First-principles data

Hg3TeS2 (C2); r2SCAN+rVV10; shear modulus 13 GPa; Young's modulus 33 GPa
TiPd4Cu (C2/m); r²SCAN; resistivity times mean free path along worst axis 20.0 ×10⁻¹⁶ Ω m²
ordered Hf0.5Ti0.5O2 (I4_1/a), native Ti interstitial; HSE (remark: further charges may be stable); transition level above valence band (+4/+3) 3.18 eV; transition level below conduction band (+4/+3) 1.78 eV; transition level above valence band (+3/+2) 3.39 eV; transition level below conduction band (+3/+2) 1.58 eV; transition level above valence band (+2/+1) 3.76 eV; transition level below conduction band (+2/+1) 1.20 eV
PtGe(001) deposited on trigonal Si3N4(10-10); r2SCAN+rVV10; shortest distance across 1.82 Å; interface dipole 0.133 eV
Pb2GeCl6 (R-3m); MGGAC; hole mass (harmonic mean over directions) 1.824 m_e
bismuth disulfide (C2/m); r2SCAN+rVV10; elastic constant (C46) 0.8 GPa
C16H7CuN9 (P-1); r2SCAN+rVV10; bulk modulus 15 GPa
amorphous Al0.46Ta0.38Hf0.16O1.96; r2SCAN+rVV10 (remark: a learned potential made the glass); mean Born charge (Al) 3.08 e; mean Born charge (Hf) 4.94 e; mean Born charge (O) -2.19 e; mean Born charge (Ta) 5.51 e
cinnabar mercuric telluride (P3_121), (0001) slab; r²SCAN; surface energy 0.18 J/m²
Li4Y3NpSe8 (R-3m); r²SCAN; sizes of spin moments (with spin-orbit coupling, Np) 3.55 μB
GeSi5 (P3m1); r²SCAN; volume 20.5 Å³ per atom
Ca3GaN3 (R3m); HSE; theoretical band gap 2.39 eV
C17H15FO3S (P-1); r2SCAN+rVV10 shifted to the HSE06 gap; refractive index at long wavelengths 1.77; electronic permittivity 3.14; refractive index at 589 nm 1.82; birefringence at long wavelengths 0.249; birefringence at 589 nm 0.288; Abbe number 20
MoCoPd3P5 (P1); r2SCAN+rVV10; formation energy -0.41 eV per atom
yttrium trifluoride (Pm-3m); HSE; electronic permittivity 1.83; refractive index 1.35; birefringence 0.000; reflectance below the gap 0.023; electronic polarisability 4.28 Å³ per formula unit [experiment: YF3 (Pnma): electronic permittivity = 2.453 (along c, 295 K, polarized infrared reflectance), refractive index = 1.46 (at 2500 nm)]
ordered Sn0.4Si0.6 (Imm2), at 4.5 GPa; GGA-PBEsol; lowest optical phonon at the zone centre (negative if imaginary) 27.65 cm⁻¹
amorphous Ge31Sb29S40; r2SCAN+rVV10 (remark: a learned potential made the glass); density 4.376 g/cm³; Young's modulus 31.590 GPa; mean coordination 2.927; mean bond length 2.499 Å; formation energy -0.099 eV/atom
Pd2AlSi (P2_1/c); HSE; theoretical band gap 0.00 eV
IrPtGe2 (Pmc2_1); r²SCAN (remark: metallic, and in good metals electrons carry most of the heat); electronic thermal conductivity by Wiedemann Franz at 300 K 37 W/(m K); bulk over shear modulus 2.16; longitudinal sound speed 4.56 km/s; transverse sound speed 2.44 km/s; mean sound speed 2.73 km/s; Debye temperature 323 K; minimum lattice thermal conductivity 0.83 W/(m K)
MgO (Fm-3m), N on O's site next to a vacancy of Mg; r²SCAN (remark: N_O–v_Mg can rearrange into a lower defect); transition level above valence band (+1/-1) 1.08 eV; transition level above valence band (-1/-2) 1.56 eV; transition level above valence band (-2/-3) 3.69 eV
Na3Mn2PuS6 (C2/m); r²SCAN; formation energy -1.39 eV per atom
MoSi2-type TaNi2; r²SCAN; absorption of a small sphere in water (400 to 700 nm) 5.7 μm²/μm³; absorption of a small sphere in water (700 to 1350 nm) 3.8 μm²/μm³
aluminum monoxycarbide (R-3m), at 300 K; r²SCAN; frequency below which heat is carried (50%) 181 cm-1; frequency below which heat is carried (90%) 378 cm-1
Cu2FeAlS4 (I-42m); r²SCAN; density 3.84 g/cm³; energy above competing phases 28 meV/atom; cohesive energy 4.21 eV/atom